Simulation summary

Crystal & Symmetry & Case & Functional & Remark & Linear specific heat coefficient γ [mJ/(mol K²)] & measured \\
\hline
PtRu$_{3}$Sc$_{2}$ & R$\bar{3}$m, No. 166 & - & PBEsol+DMFT & - & 10.596 & - \\
CrZn & P4/mmm, No. 123 & - & PBEsol+DMFT & not the ground state & 5.390 & - \\
CoZr$_{2}$ & I4/mcm, No. 140 & - & PBEsol+DMFT & - & 9.144 & Sommerfeld coefficient = 27.99 mJ/(mol K²) (at a low temperature, by calorimetry) \\
BaNiP$_{2}$V & I$\bar{4}$m2, No. 119 & (110) plane strained biaxially by -0.8% & PBEsol+DMFT & - & 27.810 & - \\
IrRu$_{6}$ & R$\bar{3}$m, No. 166 & - & PBEsol+DMFT & - & 20.461 & - \\
Cu2Cd2SSe3 & Cmmm & - & PBEsol+DMFT & - & 10.728 & - \\
Co$_{2}$Ge$_{2}$NiPd & P3m1, No. 156 & (11$\bar{2}$0) slab, t$_{film}$ = 4.0 Å & PBEsol+DMFT & - & 61.14 & - \\
Fe$_{3}$PdTe$_{8}$ & C2/m, No. 12 & - & PBEsol+DMFT & - & 50.96 & - \\
AlMoNbTi & P4mm, No. 99 & - & PBEsol+DMFT & - & 4.340 & - \\
Al$_{4}$CoNiRu$_{2}$ & P4mm, No. 99 & - & PBEsol+DMFT & - & 10.704 & - \\
Co$_{2}$MoTi$_{3}$ & - & (101)-oriented slab, ~9 Å thick ({310} of the parent cubic lattice), outermost Co replaced by Rh & PBEsol+DMFT & - & 28.584 & - \\
Ag$_{3}$In$_{2}$Ni & P2/m, No. 10 & - & PBEsol+DMFT & - & 6.702 & - \\
GaNTi$_{2}$ MAX phase & - & - & PBEsol+DMFT & - & 4.876 & - \\
LaNiSn$_{2}$ & Cmcm, No. 63 & (001) plane strained biaxially by -0.8% & PBEsol+DMFT & - & 5.112 & - \\
Ba$_{2}$IrNiZn$_{6}$ & R$\bar{3}$m, No. 166 & uniaxial strain ε = -2% along [1$\bar{1}$00] & PBEsol+DMFT & - & 8.21 & - \\
MoHfTi2Se8 & Cm, No. 8 & - & PBEsol+DMFT & - & 12.68 & - \\
AlIrTi & P$\bar{6}$2m, No. 189 & - & PBEsol+DMFT & - & 2.385 & - \\
As$_{3}$PbV$_{12}$ & Fm$\bar{3}$, No. 202 & - & PBEsol+DMFT & - & 34.13 & - \\
Ni2Au2In5Bi & P3m1 & - & PBEsol+DMFT & - & 13.05 & - \\
BaCaCoNNa & Imma, No. 74 & - & PBEsol+DMFT & - & 9.855 & - \\
titanium(II) sulfide (TiS) & P$\bar{6}$m2, No. 187 & - & PBEsol+DMFT & - & 0.848 & - \\
Ti6AgAu & Pm-3 & - & PBEsol+DMFT & - & 23.080 & - \\
Ba$_{2}$RhRuSi$_{2}$ & P$\bar{4}$m2, No. 115 & - & PBEsol+DMFT & - & 9.456 & - \\
NbO$_{6}$Sr$_{2}$Ti & I4/m, No. 87 & - & PBEsol+DMFT & - & 8.17 & - \\